Computed values

r²SCAN predicts that Na3Y(CO3)3 (Ama2) has a shear elastic modulus of 33.4 GPa, an elastic modulus of 86.7 GPa, a ν of 0.30, a volumetric mass density of 2.98 g/cm^3, a bulk modulus of elasticity of 68.7 GPa and a universal elastic anisotropy (AU) of 0.49.
r²SCAN+rVV10 gives Ti3Te2 (I4/mmm) a shear elastic modulus of 33.3 GPa, an elastic modulus of 81.6 GPa, a ν of 0.23, a volumetric mass density of 6.01 g/cm^3, a bulk modulus of elasticity of 40.6 GPa and a universal elastic anisotropy (AU) of 2.9.
r²SCAN predicts that Fe4Te5 (P2/c) has a shear elastic modulus of 10 GPa and an elastic modulus of 24 GPa.
r²SCAN gives WMnP2 (P63/mmc) a shear elastic modulus of 120 GPa, an elastic modulus of 284 GPa, a ν of 0.18, a volumetric mass density of 8.94 g/cm^3, a bulk modulus of elasticity of 146 GPa and a universal elastic anisotropy (AU) of 0.57.
r²SCAN predicts that UFe2P2 (I4/mmm) has a shear elastic modulus of 86.7 GPa, an elastic modulus of 215 GPa, a ν of 0.24, a volumetric mass density of 9.60 g/cm^3, a bulk modulus of elasticity of 137 GPa and a universal elastic anisotropy (AU) of 0.23.
r²SCAN predicts that NdRh3B2 (P6/mmm) has a shear elastic modulus of 98.0 GPa, an elastic modulus of 255 GPa, a ν of 0.30, a volumetric mass density of 9.78 g/cm^3, a bulk modulus of elasticity of 215 GPa and a universal elastic anisotropy (AU) of 0.91.
r²SCAN+rVV10 predicts that C20H20CoN2O8 (P-1) has a shear elastic modulus of 10.3 GPa, an elastic modulus of 27.1 GPa, a ν of 0.31, a volumetric mass density of 1.78 g/cm^3, a bulk modulus of elasticity of 20.4 GPa and a universal elastic anisotropy (AU) of 6.3.
r²SCAN+rVV10 predicts that Ba3SmInS6 (R-3c) has a shear elastic modulus of 30.8 GPa, an elastic modulus of 77.8 GPa, a ν of 0.26, a volumetric mass density of 4.90 g/cm^3, a bulk modulus of elasticity of 54.1 GPa and a universal elastic anisotropy (AU) of 0.19.
r²SCAN predicts that TmMo6S8 (R-3) has a shear elastic modulus of 46.6 GPa, an elastic modulus of 121 GPa, a ν of 0.29, a volumetric mass density of 6.16 g/cm^3, a bulk modulus of elasticity of 92.8 GPa and a universal elastic anisotropy (AU) of 1.6.
r²SCAN predicts that WMo2MnB4 (Amm2) has a shear elastic modulus of 194 GPa, an elastic modulus of 476 GPa, a ν of 0.23, a volumetric mass density of 9.87 g/cm^3, a bulk modulus of elasticity of 292 GPa and a universal elastic anisotropy (AU) of 0.14.
r²SCAN predicts that CaY2Pt9 (R-3m) has a shear elastic modulus of 54.2 GPa, an elastic modulus of 148 GPa, a ν of 0.36, a volumetric mass density of 14.8 g/cm^3, a bulk modulus of elasticity of 181 GPa and a universal elastic anisotropy (AU) of 1.2.
When S (Fddd) is measured, the Young's modulus is 19.5 GPa. When S (amorphous, glassy) is measured, the shear modulus is 2.1 GPa (273 K) and the Poisson's ratio is 0.379 (273 K). When S (octahedral (orthorhombic), Fddd) is measured, the density is 2.07 g/cm³ (273 K). When S (orthorhombic, Fddd) is measured, the bulk modulus is 7.7 GPa. r²SCAN+rVV10 gives S (P212121) a shear elastic modulus of 6.9 GPa, an elastic modulus of 16.8 GPa, a ν of 0.21, a volumetric mass density of 2.17 g/cm^3, a bulk modulus of elasticity of 9.6 GPa and a universal elastic anisotropy (AU) of 0.98.
r²SCAN gives Sc6Pt5 (Immm) a shear elastic modulus of 41.4 GPa, an elastic modulus of 112 GPa, a ν of 0.35, a volumetric mass density of 9.98 g/cm^3, a bulk modulus of elasticity of 124 GPa and a universal elastic anisotropy (AU) of 0.27.
r²SCAN predicts that AgPbSeF (P4/nmm) has a shear elastic modulus of 22.6 GPa, an elastic modulus of 60.6 GPa, a ν of 0.34, a volumetric mass density of 8.45 g/cm^3, a bulk modulus of elasticity of 62.1 GPa and a universal elastic anisotropy (AU) of 0.20.
r²SCAN gives SrGeF (R-3m) a shear elastic modulus of 38.2 GPa, an elastic modulus of 94.6 GPa, a ν of 0.24, a volumetric mass density of 4.76 g/cm^3, a bulk modulus of elasticity of 59.9 GPa and a universal elastic anisotropy (AU) of 0.24.
r²SCAN predicts that BaIr2Ge2 (I4/mmm) has a shear elastic modulus of 50.1 GPa, an elastic modulus of 124 GPa, a ν of 0.23, a volumetric mass density of 10.4 g/cm^3, a bulk modulus of elasticity of 66.4 GPa and a universal elastic anisotropy (AU) of 1.4.
Experiment gives InP (zincblende, F-43m) a shear modulus of 36.5 GPa (isotropic polycrystal average) and a Young's modulus of 92 GPa (single crystal, 300 K, any direction within (111) plane, derived from measured elastic constants, ultrasound velocity). PBEsol gives InP (P42/mnm) a shear elastic modulus of 21 GPa and an elastic modulus of 57 GPa.
Experiment gives SrVO3 (Pm-3m) a shear modulus of 90 GPa and a Young's modulus of 224 GPa. r²SCAN gives cubic SrVO3 a shear elastic modulus of 114 GPa and an elastic modulus of 287 GPa.
r²SCAN gives DyOsB2 (Pnma) a shear elastic modulus of 137 GPa, an elastic modulus of 341 GPa, a ν of 0.24, a volumetric mass density of 12.6 g/cm^3, a bulk modulus of elasticity of 218 GPa and a universal elastic anisotropy (AU) of 0.20.
r²SCAN gives CsTi6Ge4Si2Te6 (Fmmm) a shear elastic modulus of 22 GPa and an elastic modulus of 54 GPa.
r²SCAN gives rock-salt EuO a shear elastic modulus of 66 GPa and an elastic modulus of 163 GPa.
r²SCAN gives Zr4FeN2 (Cmcm) a shear elastic modulus of 109 GPa, an elastic modulus of 270 GPa, a ν of 0.24, a volumetric mass density of 7.03 g/cm^3, a bulk modulus of elasticity of 174 GPa and a universal elastic anisotropy (AU) of 0.04.
r²SCAN+rVV10 predicts that Ca3Sc8In3S16 (P63/mmc) has a shear elastic modulus of 32 GPa and an elastic modulus of 80 GPa.
r²SCAN+U predicts that ZnFe5O8 (I-4m2) has a shear elastic modulus of 68.7 GPa, an elastic modulus of 183 GPa, a ν of 0.33, a volumetric mass density of 5.16 g/cm^3, a bulk modulus of elasticity of 181 GPa and a universal elastic anisotropy (AU) of 0.66.